First-principles data

Zr6AgAl [I4/mmm] was studied in r2SCAN (remark: metallic, and in good metals electrons carry most of the heat), where its bulk over shear modulus equals 3.42, its longitudinal sound speed equals 4.53 km/s, its transverse sound speed equals 2.08 km/s, its mean sound speed equals 2.34 km/s, its Debye temperature equals 250 K and its minimum lattice thermal conductivity equals 0.62 W/(m K). Within PBEsol, Reuss's bound at 300 K, on the crystal relaxed again in that, karrooite (magnesium dititanate) [Cmcm] is found to have a bulk modulus of 163 GPa. As measured, MgTi2O5 (Cmcm) has a bulk modulus of 158 GPa (karrooite, pseudobrookite type, disordered cations, isothermal, K' fixed at 4, high-pressure X-ray diffraction). the beryllium indium sulfide BeIn$_{2}$S$_{4}$ [I$\bar{4}$2m] was studied in r2SCAN, where its field gradient Vzz (Be) equals 0.036 ×10²¹ V/m², its field gradient's asymmetry (Be) equals 0.00, its quadrupole coupling size (Be) equals 0.046 MHz, its highest NQR line (Be) equals 0.023 MHz, its field gradient Vzz (In) equals 1.06 ×10²¹ V/m² and its field gradient's asymmetry (In) equals 0.00. Within r2SCAN, the La-Sc-Sn compound La$_{3}$ScSn$_{2}$ [Immm] is found to have a site moments (Sc) of 0.42 μB and a site moments (Sn) of -0.06 μB. Within r2SCAN with HSE06 band edges, interstitial H (H$_\text{i}$) in strontium bismuth oxide Sr$_{2}$Bi$_{2}$O$_{7}$ [Imma] (equilibrated with the crystal's decomposition phases) is found to have a formation energy with Fermi level at valence band top (charge +1) of -1.40 eV and a formation energy with Fermi level at valence band top (charge 0) of 0.25 eV. the platinum titanium telluride PtTiTe$_{2}$ [P2$_{1}$/c] was studied in r2SCAN+rVV10, where its volume equals 25.1 Å³/atom. Within r2SCAN+rVV10, the indium zirconium titanium selenide In$_{3}$Zr$_{3}$TiSe$_{8}$ [R$\bar{3}$m] is found to have a net moment of 0.00 μB/atom. the thallium lead plutonium bromide TlPbPuBr$_{6}$ [P$\bar{3}$1c] was studied in r2SCAN+U, where its field gradient Vzz (Tl) equals 0.85 ×10²¹ V/m², its field gradient's asymmetry (Tl) equals 0.71, its field gradient Vzz (Pb) equals 2.78 ×10²¹ V/m², its field gradient's asymmetry (Pb) equals 0.14, its field gradient Vzz (Br) equals -12.1 ×10²¹ V/m² and its field gradient's asymmetry (Br) equals 0.22. P4/mmm CoPt (100)/P4$_{2}$/nmc HfO$_{2}$ (100) was studied in r2SCAN+rVV10 (remark: this method failed a lab check: work of separation), where its work of separation equals 2.19 J/m². Within r2SCAN+rVV10, the Y-Rh-Bi compound Y$_{4}$Rh$_{3}$Bi$_{8}$ [P$\bar{4}$m2] is found to have an energy of formation of -0.64 eV/atom. Within HSE06, cubic Ba2ZrIrO6 [Fm-3m, No. 225] is found to have a sizes of the largest moments within atomic spheres (Ir) of 0.48 μB. Within r2SCAN, the Ba-Ag-In compound Ba$_{2}$AgIn [P2$_{1}$/m] is found to have an elastic constant (C44) of 7.5 GPa, an elastic constant (C55) of 8.3 GPa, an elastic constant (C66) of 7.9 GPa, an elastic constant (C15) of 0.1 GPa, an elastic constant (C25) of 0.0 GPa and an elastic constant (C35) of -1.7 GPa. Ra(OH)Br·2H$_{2}$O [P4/nmm] was studied in r2SCAN+rVV10 shifted to the HSE06 gap, where its refractive index at long wavelengths equals 1.69, its electronic permittivity equals 2.87, its refractive index at 589 nm equals 1.71, its birefringence at long wavelengths equals 0.028, its birefringence at 589 nm equals 0.031 and its Abbe number equals 52. CaAl2Si2 [P-3m1] was studied in r2SCAN (remark: may be too low, without LO-TO splitting), where its highest phonon frequency equals 401 cm-1. The (001) surface of Nb4Ru5Ir [P-1] (12.2 Å film) was studied in r2SCAN+SOC, where its density of states within about 0.2 eV of the Fermi level equals 0.776 states/eV per atom. Within LDA, Cd$_{2}$SeTe [R3m] is found to have a volume of 29.6 Å³/atom. the Co-In compound CoIn$_{3}$ [P4$_{2}$/mnm] (+1.6% (100) biaxial strain) was studied in PBEsol, where its volume equals 20.5 Å³/atom. When unstrained CoIn3 (P42/mnm) is measured, the volume is 20.70 Å³/atom (diffraction). Within r2SCAN, the Mo-Ir-Al compound MoIr$_{2}$Al$_{8}$ [Immm] is found to have an energy of formation of -0.64 eV/atom. Fd$\bar{3}$m Ge (111)/Cccm SrGa$_{2}$Te$_{4}$ (010) was studied in r2SCAN+rVV10 with HSE06 band edges, where its valence offset (film less substrate) equals 0.961 eV and its conduction offset (film less substrate) equals 0.785 eV. Within r2SCAN, C$_{2}$NU$_{4}$ [R$\bar{3}$m] is found to have an energy of formation of -0.61 eV/atom. Within r2SCAN+rVV10, P$\bar{3}$m1 PtSe$_{2}$ (0001)/Pm$\bar{3}$m RuAl (111) is found to have a work of separation of 1.92 J/m², a shortest distance across of 2.29 Å and a contact potential of 0.239 eV. Within r2SCAN, Pd2SnBi [Pbcm] is found to have an electrons per atom (filled shells, Pd 4d) of 9.3, a band centre from the Fermi level (filled shells, Pd 4d) of -3.34 eV, an electrons per atom (filled shells, Sn 5s) of 1.5, a band centre from the Fermi level (filled shells, Sn 5s) of -7.52 eV, an electrons per atom (filled shells, Sn 5p) of 2.5 and a band centre from the Fermi level (filled shells, Sn 5p) of -3.19 eV. Within r2SCAN+U, Rb2NaUCl6 [P21/c] is found to have an electron mass (at 11° from the normal to the ab plane) of 42 m_e. Within r2SCAN, the La-In-Sn compound La$_{2}$In$_{3}$Sn$_{3}$ [Pmmm] is found to have a states at the Fermi level of 0.47 per eV per atom.